Computed values

Ir2B3 (space group P63/mmc) / PET-OMAD-S (machine-learned potential) / lowest optical phonon at the zone centre (negative if imaginary): 73.18 cm⁻¹ / heat capacity at constant pressure at 300 K: 92.40 J/(mol K)
Pd2SSe (space group P-4m2) / PET-OMAD-S (machine-learned potential) / lowest optical phonon at the zone centre (negative if imaginary): 107.1 cm⁻¹ / mean linear thermal expansion coefficient at 300 K: 6.056 10⁻⁶/K / mean Grüneisen parameter at 300 K: 0.742 / heat capacity at constant pressure at 300 K: 91.48 J/(mol K) / entropy at 298.15 K: 129.20 J/(mol K)
Al4Sr (space group I4/mmm) / PBEsol / lowest optical phonon at the zone centre (negative if imaginary): 68.05 cm⁻¹ / mean linear thermal expansion coefficient at 300 K: 15.14 10⁻⁶/K / mean Grüneisen parameter at 300 K: 1.479 / heat capacity at constant pressure at 300 K: 117.10 J/(mol K) / entropy at 298.15 K: 151.35 J/(mol K)
BaSr3S4 (space group P4/mmm) / PET-OMAD-S (machine-learned potential) / lowest optical phonon at the zone centre (negative if imaginary): 50.56 cm⁻¹ / mean linear thermal expansion coefficient at 300 K: 15.23 10⁻⁶/K / thermal expansion coefficient across the c axis at 300 K: 15.11 10⁻⁶/K / thermal expansion coefficient along the c axis at 300 K: 15.49 10⁻⁶/K / mean Grüneisen parameter at 300 K: 1.582 / heat capacity at constant pressure at 300 K: 194.56 J/(mol K)
AlGa2PAs2 (space group Imm2) / PBEsol / lowest optical phonon at the zone centre (negative if imaginary): 70.57 cm⁻¹ / mean linear thermal expansion coefficient at 300 K: 4.428 10⁻⁶/K / mean Grüneisen parameter at 300 K: 0.587 / heat capacity at constant pressure at 300 K: 134.76 J/(mol K) / entropy at 298.15 K: 176.28 J/(mol K)
Ga4P2AsSb (space group I-4) / PET-OMAD-S (machine-learned potential) / lowest optical phonon at the zone centre (negative if imaginary): 77.49 cm⁻¹ / mean linear thermal expansion coefficient at 300 K: 6.809 10⁻⁶/K / mean Grüneisen parameter at 300 K: 0.803 / heat capacity at constant pressure at 300 K: 183.12 J/(mol K) / entropy at 298.15 K: 248.96 J/(mol K)
TiTe4 (space group P4/mcc) / PBEsol / lowest optical phonon at the zone centre (negative if imaginary): 66.59 cm⁻¹ / mean linear thermal expansion coefficient at 300 K: 13.62 10⁻⁶/K / mean Grüneisen parameter at 300 K: 0.984 / heat capacity at constant pressure at 300 K: 122.55 J/(mol K) / entropy at 298.15 K: 204.35 J/(mol K)
AlY3O (space group Pm-3m) / PBEsol / lowest optical phonon at the zone centre (negative if imaginary): 151.2 cm⁻¹ / mean linear thermal expansion coefficient at 300 K: 10.52 10⁻⁶/K / mean Grüneisen parameter at 300 K: 1.541 / heat capacity at constant pressure at 300 K: 116.90 J/(mol K) / entropy at 298.15 K: 151.80 J/(mol K)
Al2PAs (space group P21/m) / PET-OMAD-S (machine-learned potential) / lowest optical phonon at the zone centre (negative if imaginary): 51.09 cm⁻¹ / mean linear thermal expansion coefficient at 300 K: 3.483 10⁻⁶/K / mean Grüneisen parameter at 300 K: 0.434 / heat capacity at constant pressure at 300 K: 86.92 J/(mol K) / entropy at 298.15 K: 102.84 J/(mol K)
In5P4As (space group Imm2) / r2SCAN / lowest optical phonon at the zone centre (negative if imaginary): 52.13 cm⁻¹ / mean linear thermal expansion coefficient at 300 K: 4.447 10⁻⁶/K / mean Grüneisen parameter at 300 K: 0.612 / heat capacity at constant pressure at 300 K: 228.7 J/(mol K) / entropy at 298.15 K: 332.9 J/(mol K)
InAlO3 (space group R-3) / PBEsol / lowest optical phonon at the zone centre (negative if imaginary): 143.2 cm⁻¹ / mean electronic relative permittivity: 4.131 / mean linear thermal expansion coefficient at 300 K: 6.189 10⁻⁶/K / mean Grüneisen parameter at 300 K: 1.276 / heat capacity at constant pressure at 300 K: 92.20 J/(mol K) / entropy at 298.15 K: 79.95 J/(mol K)
cubic potassium tantalate (KTaO3), started as Pm-3m / PET-OMAD-S (machine-learned potential) / lowest optical phonon at the zone centre (negative if imaginary): 107.6 cm⁻¹ / mean linear thermal expansion coefficient at 300 K: 6.920 10⁻⁶/K / mean Grüneisen parameter at 300 K: 1.504 / heat capacity at constant pressure at 300 K: 102.50 J/(mol K) / entropy at 298.15 K: 111.90 J/(mol K); vs expt.: linear thermal expansion coefficient = 6.7 10⁻⁶/K (cubic perovskite, single crystal), Grüneisen parameter = 1.4 (cubic perovskite, 298 K), heat capacity = 100 J/(mol K) (powder, 303.15 K, differential scanning calorimetry)
SnSi3O8 (space group C2/m) / PET-OMAD-S (machine-learned potential) / lowest optical phonon at the zone centre (negative if imaginary): 173.2 cm⁻¹ / mean linear thermal expansion coefficient at 300 K: 4.636 10⁻⁶/K / mean Grüneisen parameter at 300 K: 1.198 / heat capacity at constant pressure at 300 K: 188.6 J/(mol K) / entropy at 298.15 K: 133.3 J/(mol K)
GaIrZrMg (space group F-43m) / LDA / lowest optical phonon at the zone centre (negative if imaginary): 140.9 cm⁻¹ / mean linear thermal expansion coefficient at 300 K: 10.05 10⁻⁶/K / mean Grüneisen parameter at 300 K: 2.004 / heat capacity at constant pressure at 300 K: 93.96 J/(mol K) / entropy at 298.15 K: 126.20 J/(mol K) / birefringence (extraordinary less ordinary index): 0.000
Al2GaPAs2 (space group Imm2) / PET-OMAD-S (machine-learned potential) / lowest optical phonon at the zone centre (negative if imaginary): 85.11 cm⁻¹ / mean linear thermal expansion coefficient at 300 K: 4.129 10⁻⁶/K / mean Grüneisen parameter at 300 K: 0.528 / heat capacity at constant pressure at 300 K: 132.78 J/(mol K) / entropy at 298.15 K: 168.12 J/(mol K)
chalcopyrite copper indium diselenide (CuInSe2) (space group I-42d) / PBEsol / lowest optical phonon at the zone centre (negative if imaginary): 55.03 cm⁻¹ / mean linear thermal expansion coefficient at 300 K: 6.584 10⁻⁶/K / mean Grüneisen parameter at 300 K: 0.759 / heat capacity at constant pressure at 300 K: 95.96 J/(mol K) / entropy at 298.15 K: 158.72 J/(mol K); vs expt.: linear thermal expansion coefficient = 6.6 10⁻⁶/K, standard entropy = 163 J/(mol K) (298 K, EMF)
CaAgSb (space group P63mc) / r2SCAN / lowest optical phonon at the zone centre (negative if imaginary): 63.05 cm⁻¹ / mean linear thermal expansion coefficient at 300 K: 22.80 10⁻⁶/K / thermal expansion coefficient across the c axis at 300 K: 7.666 10⁻⁶/K / thermal expansion coefficient along the c axis at 300 K: 53.08 10⁻⁶/K / mean Grüneisen parameter at 300 K: 2.224 / heat capacity at constant pressure at 300 K: 75.90 J/(mol K)
La2SbAs (space group R-3m) / PET-OMAD-S (machine-learned potential) / lowest optical phonon at the zone centre (negative if imaginary): 97.88 cm⁻¹ / mean linear thermal expansion coefficient at 300 K: 17.64 10⁻⁶/K / mean Grüneisen parameter at 300 K: 2.625 / heat capacity at constant pressure at 300 K: 101.76 J/(mol K) / entropy at 298.15 K: 178.20 J/(mol K)
Ga5P3As2 (space group Imm2) / PET-OMAD-S (machine-learned potential) / lowest optical phonon at the zone centre (negative if imaginary): 63.94 cm⁻¹ / mean linear thermal expansion coefficient at 300 K: 4.192 10⁻⁶/K / mean Grüneisen parameter at 300 K: 0.512 / heat capacity at constant pressure at 300 K: 225.6 J/(mol K) / entropy at 298.15 K: 300.2 J/(mol K)
Sr2BaTe3 (space group P-3m1) / r2SCAN / lowest optical phonon at the zone centre (negative if imaginary): 58.96 cm⁻¹ / mean linear thermal expansion coefficient at 300 K: 14.63 10⁻⁶/K / thermal expansion coefficient across the c axis at 300 K: 14.61 10⁻⁶/K / thermal expansion coefficient along the c axis at 300 K: 14.68 10⁻⁶/K / mean Grüneisen parameter at 300 K: 1.434 / heat capacity at constant pressure at 300 K: 149.94 J/(mol K)
CoAsTe (space group Pmn21) / PBEsol / lowest optical phonon at the zone centre (negative if imaginary): 118.7 cm⁻¹ / mean linear thermal expansion coefficient at 300 K: 8.793 10⁻⁶/K / mean Grüneisen parameter at 300 K: 1.514 / heat capacity at constant pressure at 300 K: 70.95 J/(mol K) / entropy at 298.15 K: 90.21 J/(mol K)
PdTiBa2O6 (space group Fm-3m) / r2SCAN / lowest optical phonon at the zone centre (negative if imaginary): 132.8 cm⁻¹ / mean linear thermal expansion coefficient at 300 K: 10.94 10⁻⁶/K / mean Grüneisen parameter at 300 K: 2.107 / heat capacity at constant pressure at 300 K: 208.7 J/(mol K) / entropy at 298.15 K: 216.4 J/(mol K)
ZrRhSi (space group Pnma) / PET-OMAD-S (machine-learned potential) / lowest optical phonon at the zone centre (negative if imaginary): 115.7 cm⁻¹ / mean linear thermal expansion coefficient at 300 K: 8.325 10⁻⁶/K / mean Grüneisen parameter at 300 K: 1.763 / heat capacity at constant pressure at 300 K: 68.64 J/(mol K) / entropy at 298.15 K: 84.90 J/(mol K)
stannite-type HgCu2SiTe4 / r2SCAN / lowest optical phonon at the zone centre (negative if imaginary): 36.69 cm⁻¹ / mean linear thermal expansion coefficient at 300 K: 10.20 10⁻⁶/K / mean Grüneisen parameter at 300 K: 1.150 / heat capacity at constant pressure at 300 K: 192.48 J/(mol K) / entropy at 298.15 K: 335.52 J/(mol K)